Simulation summary

K$_3$Na$_3$PbI$_8$ [R$\bar{3}$m, rhombohedral] | r2SCAN+rVV10 | energy above hull: 9 meV/atom | cohesive energy: 2.80 eV/atom | density: 3.93 g/cm³ | formation energy with spin-orbit coupling: -1.376 eV/atom
K$_3$PuV$_2$O$_8$ [C2/m, monoclinic] | r2SCAN+U | energy above hull: 8 meV/atom | density: 4.17 g/cm³
Tl$_3$Ce$_3$ZrSe$_8$ [R$\bar{3}$m, rhombohedral] | r2SCAN+rVV10 | energy above hull: 34 meV/atom | cohesive energy: 4.73 eV/atom | density: 6.14 g/cm³ | formation energy with spin-orbit coupling: -1.521 eV/atom
C$_{13}$H$_{11}$Cl$_2$CuN$_3$OS [P$\bar{1}$, triclinic] | r2SCAN+rVV10 | energy above hull: 259 meV/atom | cohesive energy: 4.93 eV/atom | density: 1.84 g/cm³
Ca$_4$NiO$_6$ [R$\bar{3}$c, rhombohedral] | DFT (r2SCAN) | energy above hull: 0.0 meV/atom | cohesive energy: 5.37 eV/atom | density: 3.96 g/cm³
SrRhPuO$_6$ [P$\bar{3}$1c, trigonal] | r2SCAN+U | energy above hull: 111 meV/atom | density: 6.68 g/cm³
Rb$_2$Bi$_2$(SeO$_3$)$_3$F$_2$ [Cm, monoclinic] | DFT (r2SCAN) | energy above hull: 0.0 meV/atom | cohesive energy: 3.78 eV/atom | density: 5.51 g/cm³ | formation energy with spin-orbit coupling: -1.444 eV/atom
GdTa3O9 [P-1] | DFT (r2SCAN) | energy above hull: 25 meV/atom | cohesive energy: 7.38 eV/atom | density: 8.03 g/cm³ | formation energy with spin-orbit coupling: -3.265 eV/atom
Sr₂CeF₈ (strontium cerium fluoride) [I4̄2m] | DFT (r2SCAN) | energy above hull: 64 meV/atom | cohesive energy: 5.42 eV/atom | density: 4.19 g/cm³
FeScIn$_2$O$_6$ [R3, rhombohedral] | r2SCAN+U | energy above hull: 55 meV/atom | density: 6.00 g/cm³
Sr$_4$Cu$_2$O$_7$ [P2$_1$/c, monoclinic] | DFT (r2SCAN) | energy above hull: 0.0 meV/atom | cohesive energy: 4.88 eV/atom | density: 5.45 g/cm³
Mn$_2$FeF$_6$ [P4$_2$/mnm, tetragonal] | r2SCAN+U | energy above hull: 2 meV/atom | density: 4.01 g/cm³
C$_{18}$H$_{11}$IN$_2$O [P$\bar{1}$, triclinic] | r2SCAN+rVV10 | energy above hull: 262 meV/atom | cohesive energy: 5.40 eV/atom | density: 1.93 g/cm³ | formation energy with spin-orbit coupling: 0.009 eV/atom
YTa3O9 [Pnma] | DFT (r2SCAN) | energy above hull: 13 meV/atom | cohesive energy: 7.42 eV/atom | density: 8.51 g/cm³ | formation energy with spin-orbit coupling: -3.295 eV/atom
MoO2Cl2·H2O [Pmn21] | r2SCAN+rVV10 | energy above hull: 0.0 meV/atom | cohesive energy: 4.18 eV/atom | density: 3.00 g/cm³
Ti(HPO$_3$)$_2$ [P$\bar{3}$, trigonal] | r2SCAN+U+rVV10 | energy above hull: 0.0 meV/atom | density: 2.76 g/cm³
MgTe$_6$O$_{13}$ [R$\bar{3}$, rhombohedral] | DFT (r2SCAN) | energy above hull: 1 meV/atom | cohesive energy: 3.89 eV/atom | density: 5.76 g/cm³ | formation energy with spin-orbit coupling: -1.261 eV/atom; vs experiment: formation enthalpy -2526 kJ/mol, or -1.309 eV per atom (at 298 K, by acid-solution calorimetry)
AgRuO$_3$ [R$\bar{3}$, rhombohedral] | DFT (r2SCAN) | energy above hull: 0.0 meV/atom | cohesive energy: 4.34 eV/atom | density: 6.72 g/cm³
Tl$_3$CuBr$_9$ [Cc, monoclinic] | r2SCAN+U+rVV10 | energy above hull: 58 meV/atom | density: 5.46 g/cm³ | formation energy with spin-orbit coupling: -0.532 eV/atom
Fr2NaMo3F12 [R-3m] | r2SCAN+U | energy above hull: 2 meV/atom | density: 4.92 g/cm³ | formation energy with spin-orbit coupling: -2.896 eV/atom
SiAs$_2$ (silicon diarsenide) [C2/m, monoclinic] | r2SCAN+rVV10 | energy above hull: 87 meV/atom | cohesive energy: 3.66 eV/atom | density: 4.15 g/cm³; vs experiment: SiAs2 (Pbam): density 4.3 g/cm³
CsMg4SbAs2 [P4/mmm] | r2SCAN+rVV10 | energy above hull: 31 meV/atom | cohesive energy: 2.86 eV/atom | density: 3.67 g/cm³ | formation energy with spin-orbit coupling: -0.740 eV/atom
BaPrCuTe3 [Cmcm] | r2SCAN+rVV10 (remark: 4f levels left out) | energy above hull: 0.0 meV/atom | density: 6.17 g/cm³ | formation energy with spin-orbit coupling: -1.465 eV/atom
ordered CsSr$_{0.5}$Ca$_{0.5}$F$_3$ [P4/mmm, tetragonal] | DFT (r2SCAN) | energy above hull: 21 meV/atom | cohesive energy: 4.75 eV/atom | density: 4.20 g/cm³
RbCmS4 [P4/nbm] | r2SCAN+rVV10 | energy above hull: 2 meV/atom | cohesive energy: 4.28 eV/atom | density: 5.18 g/cm³ | net moment: 0.00 μB per formula unit | formation energy with spin-orbit coupling: -1.387 eV/atom
Hg$_2$SBrCl [C2/m, monoclinic] | r2SCAN+rVV10 | energy above hull: 65 meV/atom | cohesive energy: 1.96 eV/atom | density: 6.47 g/cm³ | formation energy with spin-orbit coupling: -0.492 eV/atom
KHgTlSe [F$\bar{4}$3m, cubic] | r2SCAN+rVV10 | energy above hull: 60 meV/atom | cohesive energy: 2.28 eV/atom | density: 7.51 g/cm³ | formation energy with spin-orbit coupling: -0.563 eV/atom
Rb$_2$K$_2$P$_3$ [Cmcm, orthorhombic] | r2SCAN+rVV10 | energy above hull: 7 meV/atom | cohesive energy: 2.53 eV/atom | density: 2.58 g/cm³
CaIrF6 [C2/m] | DFT (r2SCAN) | energy above hull: 6 meV/atom | cohesive energy: 4.45 eV/atom | density: 4.33 g/cm³ | formation energy with spin-orbit coupling: -2.668 eV/atom | cohesive energy with spin-orbit coupling: 4.39 eV/atom
YAg3Sc2Se6 [C2/m] | DFT (r2SCAN) | energy above hull: 42 meV/atom | cohesive energy: 4.29 eV/atom | density: 5.94 g/cm³
Pu$_2$RhCu$_3$ [R$\bar{3}$m, rhombohedral] | DFT (r2SCAN) (remark: One compound that might be among its lowest competing phases, Pu31Rh20 (space group I4/mcm, with 102 atoms in its primitive cell), went uncalculated, so the energy above the hull may be too low) | energy above hull: 7 meV/atom
NaLiSnSe$_2$ [C2/m, monoclinic] | r2SCAN+rVV10 | energy above hull: 67 meV/atom | cohesive energy: 3.27 eV/atom | density: 3.99 g/cm³ | formation energy with spin-orbit coupling: -0.939 eV/atom